compound; space group; system; functional; result; experiment
Hf2Au; I4/mmm; +2.4% biaxial strain in the (001) plane; DFT-PBEsol; V/N 20.1 Å³/atom; unstrained Hf2Au (I4/mmm): volume 20.19 Å³/atom (diffraction)
Li47N11Te7; Cm; -; DFT-HSE06; calculated energy gap 3.05 eV; -